beta-SrNH by r2SCAN -> ΔH_f -0.8 eV per atom
AgPF4 in P4/mmm by SevenNet-l3i5 (machine-learned potential) -> ΔH_f -1.3 eV per atom
ScAgGa in P-6m2 by PET-MAD-S 1.6 (machine-learned potential) -> ΔH_f -0.5 eV per atom
Rb4HoTm3Se8 in R-3m by r²SCAN+rVV10 -> ΔH_f -2.0 eV per atom
hexagonal ReB2 by PBEsol -> ΔH_f -0.5 eV per atom
La2MnInS5 in Cmc21 by r2SCAN -> ΔH_f -1.7 eV per atom
Sc2TiSb2S8 in C2/m by HSE06+D3 -> ΔH_f -1.2 eV per atom
CrAmO3 in Pnma by r²SCAN+U -> ΔH_f -2.9 eV per atom
RbZnAs in P4/nmm by r2SCAN -> ΔH_f -0.5 eV per atom
VTa4NbC6 in P-3m1 by HSE06 -> ΔH_f -0.7 eV per atom
CsDy2CuS4 in Cmcm by r2SCAN -> ΔH_f -1.9 eV per atom
RbPuH2Br8 in P-1 by r²SCAN+rVV10 -> ΔH_f -1.1 eV per atom
SrNiAgSi in R3m by LDA (remark: doubtful: it includes the strain energy of another functional's geometry) -> ΔH_f -0.3 eV per atom
AlB7P8 in P3m1 by SCAN (remark: doubtful: it includes the strain energy of another functional's geometry) -> ΔH_f -0.4 eV per atom
CaSiO3 in Imma by r2SCAN -> ΔH_f -3.1 eV per atom; vs expt.: CaSiO3 (pseudo-wollastonite): formation enthalpy -377.4 kcal/mol
TaMoRuPt in Pmmm by PET-OMAD-S (machine-learned potential) -> ΔH_f -0.4 eV per atom
cotunnite (PbCl2) in Pnma by PET-OMATPES (a learned potential that was trained on r²SCAN), at its own relaxed structure and not DFT's -> ΔH_f -1.4 eV per atom; vs expt.: formation enthalpy -359.5 kJ/mol (at 298 K)
PtIr3Ge2 in P-6m2 by RPA@r²SCAN -> ΔH_f 0.0 eV per atom
ordered GaSe0.5S0.5 in P-3m1 by vdW-DF3-opt2 -> ΔH_f -0.6 eV per atom
Na2C3O2 in C2/c by r2SCAN -> ΔH_f -0.8 eV per atom
Sr2Sn2SeS3 in I4/mmm by WC (remark: doubtful: it includes the strain energy of another functional's geometry) -> ΔH_f -1.4 eV per atom
HfTaNbWSi2 in Amm2 by SCAN+rVV10 (remark: doubtful: it includes the strain energy of another functional's geometry) -> ΔH_f -0.5 eV per atom
Rb2KAu3Bi2 in R-3m by HSE06 -> ΔH_f -0.4 eV per atom
Ca3RhSn in Fmmm by r2SCAN -> ΔH_f -0.5 eV per atom